{"formula": "Ag2Pd2SnSb", "sg": "P4mm", "xc": "PBEsol+DMFT", "electronic heat capacity coefficient γ [mJ/(mol K²)]": 5.382}
{"formula": "Nb3P2", "sg": "P4/mbm", "xc": "PBEsol+DMFT", "electronic heat capacity coefficient γ [mJ/(mol K²)]": 9.180}
{"formula": "Co2Ag2Cu", "sg": "C2/m", "case": "(001) surface, 5.5 Å film", "xc": "PBEsol+DMFT", "electronic heat capacity coefficient γ [mJ/(mol K²)]": 133.85}
{"formula": "CaPdPtGe2", "sg": "P4/nmm", "case": "(100) surface, 4.3 Å film", "xc": "PBEsol+DMFT", "electronic heat capacity coefficient γ [mJ/(mol K²)]": 7.920}
{"formula": "CuNi2Si", "sg": "P4/mmm", "xc": "PBEsol+DMFT", "electronic heat capacity coefficient γ [mJ/(mol K²)]": 6.340}
{"formula": "Ti2Co", "case": "(001) film, about 10 Å thick ({100} on the underlying cubic axes), with V for the outermost Ti", "xc": "PBEsol+DMFT", "electronic heat capacity coefficient γ [mJ/(mol K²)]": 33.81}
{"formula": "NbNi", "sg": "P4/mmm", "xc": "PBEsol+DMFT", "electronic heat capacity coefficient γ [mJ/(mol K²)]": 5.624}
{"formula": "Fe3Sn", "sg": "P63/mmc", "case": "under biaxial strain of -0.5% in the (10-10) plane", "xc": "PBEsol+DMFT", "electronic heat capacity coefficient γ [mJ/(mol K²)]": 143.92}
{"formula": "TiMoSe4", "sg": "P-6m2", "xc": "PBEsol+DMFT", "electronic heat capacity coefficient γ [mJ/(mol K²)]": 2.484}
{"formula": "W5Cr", "sg": "C2/m", "xc": "PBEsol+DMFT", "electronic heat capacity coefficient γ [mJ/(mol K²)]": 7.920}
{"formula": "TaMo2", "sg": "Cmcm", "xc": "PBEsol+DMFT", "electronic heat capacity coefficient γ [mJ/(mol K²)]": 4.080}
{"formula": "TaW2Mo5", "sg": "I4/mmm", "xc": "PBEsol+DMFT", "electronic heat capacity coefficient γ [mJ/(mol K²)]": 10.800}
{"formula": "TaRh2Al5", "sg": "I4/mmm", "case": "at 6 GPa", "xc": "PBEsol+DMFT", "electronic heat capacity coefficient γ [mJ/(mol K²)]": 3.160}
{"formula": "Mg2RhNiSb2", "sg": "Ibam", "xc": "PBEsol+DMFT", "electronic heat capacity coefficient γ [mJ/(mol K²)]": 10.878}
{"formula": "Ni2AuSn2Sb2", "sg": "R-3m", "case": "(10-11) surface, 7.3 Å film", "xc": "PBEsol+DMFT", "electronic heat capacity coefficient γ [mJ/(mol K²)]": 8.575}
{"formula": "RuFe8", "sg": "I4/mmm", "xc": "PBEsol+DMFT", "electronic heat capacity coefficient γ [mJ/(mol K²)]": 69.633}
{"formula": "MgLaMn2Al", "sg": "I-4m2", "xc": "PBEsol+DMFT", "electronic heat capacity coefficient γ [mJ/(mol K²)]": 43.885}
{"formula": "WRu4NiAl2", "sg": "R-3m", "xc": "PBEsol+DMFT", "electronic heat capacity coefficient γ [mJ/(mol K²)]": 16.144}
{"formula": "nickel ditelluride (NiTe2)", "sg": "Pa-3", "experiment": "NiTe2 (P-3m1): Sommerfeld coefficient 4.59 mJ/(mol K²) (from the low-temperature heat capacity, on a single crystal)", "xc": "PBEsol+DMFT", "electronic heat capacity coefficient γ [mJ/(mol K²)]": 2.727}
{"formula": "La2PdHgSb2O2", "sg": "P-4m2", "xc": "PBEsol+DMFT", "electronic heat capacity coefficient γ [mJ/(mol K²)]": 5.424}
{"formula": "Fe2MoTe6", "sg": "C2/m", "xc": "PBEsol+DMFT", "electronic heat capacity coefficient γ [mJ/(mol K²)]": 12.834}
{"formula": "Zr3CoZn2", "sg": "P4/mmm", "xc": "PBEsol+DMFT", "remark": "not the ground state", "electronic heat capacity coefficient γ [mJ/(mol K²)]": 10.746}
{"formula": "RuP3", "sg": "P-1", "case": "(001) surface, 3.6 Å film", "xc": "PBEsol+DMFT", "electronic heat capacity coefficient γ [mJ/(mol K²)]": 8.148}
{"formula": "TiTaAuC", "sg": "R3m", "xc": "PBEsol+DMFT", "electronic heat capacity coefficient γ [mJ/(mol K²)]": 2.976}
{"formula": "Pt4Pd4Zn", "sg": "I4/mmm", "xc": "PBEsol+DMFT", "electronic heat capacity coefficient γ [mJ/(mol K²)]": 27.288}
{"formula": "TiPtSe4", "sg": "P2/m", "case": "with the lattice vectors of TiPtS4", "xc": "PBEsol+DMFT", "electronic heat capacity coefficient γ [mJ/(mol K²)]": 2.028}
{"formula": "CsCl-type ScCo", "experiment": "Sommerfeld coefficient 2.96 mJ/(mol K²) (CsCl type)", "xc": "PBEsol+DMFT", "electronic heat capacity coefficient γ [mJ/(mol K²)]": 3.314}
{"formula": "FeCuGa2", "sg": "P4/mmm", "case": "[001] axis strained by +2.4%, remaining dimensions unchanged", "xc": "PBEsol+DMFT", "electronic heat capacity coefficient γ [mJ/(mol K²)]": 32.328}
{"formula": "TiFeCoSi", "sg": "F-43m", "xc": "PBEsol+DMFT", "electronic heat capacity coefficient γ [mJ/(mol K²)]": 21.908}
{"formula": "NbAl5", "sg": "Amm2", "xc": "PBEsol+DMFT", "electronic heat capacity coefficient γ [mJ/(mol K²)]": 5.820}
{"formula": "Ti6N6TeS2", "sg": "P-31m", "case": "with the lattice vectors of Zr6N6TeS2", "xc": "PBEsol+DMFT", "electronic heat capacity coefficient γ [mJ/(mol K²)]": 5.70}
{"formula": "Ti3Mn2Fe", "sg": "P4/mmm", "case": "under biaxial strain of -1.5% in the (001) plane", "xc": "PBEsol+DMFT", "electronic heat capacity coefficient γ [mJ/(mol K²)]": 12.696}